Calculated properties

Calculations on Y₅La₁₁O₂₄ (space group C2, No. 5) with r2SCAN meta-GGA yield a nearest-neighbour bond length d(Y–O) of 2.30 angstrom and a nearest-neighbour bond length d(La–O) of 2.39 angstrom.

Calculations on HgNO₂ (space group P2₁/c, No. 14) with r²SCAN+rVV10 yield a 5d-projected electron count per Hg site in the occupied bands of 9.9, a mercury 5d band centre (filled states only, valence band top at zero) of -5.34 eV, a 2p-projected electron count per N site in the occupied bands of 2.5, a nitrogen 2p band centre (filled states only, valence band top at zero) of -6.44 eV, a 2p-projected electron count per O site in the occupied bands of 4.5 and an oxygen 2p band centre (filled states only, valence band top at zero) of -4.55 eV.

Calculations on TaScCa₂O₆ (space group P2₁/c, No. 14) (at 600 K) with r2SCAN meta-GGA yield a phonon thermal conductivity (κ_ph) of 2.8 W/m-K, a κ_L (isotopically pure) of 2.8 W/m-K, a lattice thermal conductivity at a grain size of 100 nm of 2.4 W/m-K, a lattice thermal diffusivity α_L of 0.87 mm²/s, a volumetric heat capacity at constant volume of 3.18 MJ/(m³ K) and a C_v-weighted anharmonic phonon linewidth as % of frequency of 5.1.

With r2SCAN meta-GGA, we obtain for SnLiFrF₆ (space group P312, No. 149) an E_hull of 30 meV per atom, a ρ of 4.54 g/cm3 and a formation energy with SOC of -2.950 eV per atom.

Calculations on Bi₂AuPd₃Sb₆ (space group R3̄, No. 148) with r2SCAN meta-GGA yield a Pd 4d PDOS at E_F (states/eV/Pd atom) of 0.18, an Au 5d PDOS at E_F (states/eV/Au atom) of 0.12, a Bi 6s PDOS at E_F (states/eV/Bi atom) of 0.037, a Bi 6p PDOS at E_F (states/eV/Bi atom) of 0.37, a Sb 5s PDOS at E_F (states/eV/Sb atom) of 0.054 and a Sb 5p PDOS at E_F (states/eV/Sb atom) of 0.33.

Calculations on rutile FeF2 (space group P42/mnm) with r²SCAN+rVV10 yield an aggregate shear modulus of 34.5 GPa, a Young's modulus (isotropic average) of 94.0 GPa, an orientation-averaged Poisson's ratio of 0.364, an elastic stiffness c11 of 128 GPa, an elastic stiffness c12 of 105 GPa and an elastic stiffness c13 of 98.8 GPa. Experiment gives FeF2 (P42/mnm) a C11 of 121.1 GPa (298 K), a C12 of 98.72 GPa (1.5 K) and a C13 of 88.81 GPa (298 K).

With r2SCAN meta-GGA, we obtain for ZnPd₂Ba (space group R3̄m, No. 166) a modulus of the palladium nuclear quadrupole coupling e²Qq/h of 155 MHz, a highest nuclear quadrupole resonance frequency of palladium of 46.4 MHz, an electric field gradient V_zz at Zn of 7.91 ×10²¹ V/m², an asymmetry parameter of the electric field gradient at Zn of 0.00, a modulus of the zinc nuclear quadrupole coupling e²Qq/h of 23.3 MHz and a highest nuclear quadrupole resonance frequency of zinc of 7.00 MHz.

Calculations on PbAg₇ (space group Fm3̄m, No. 225) with mBEEF yield a density of states within about 0.2 eV of the Fermi energy of 0.270 states/eV per atom.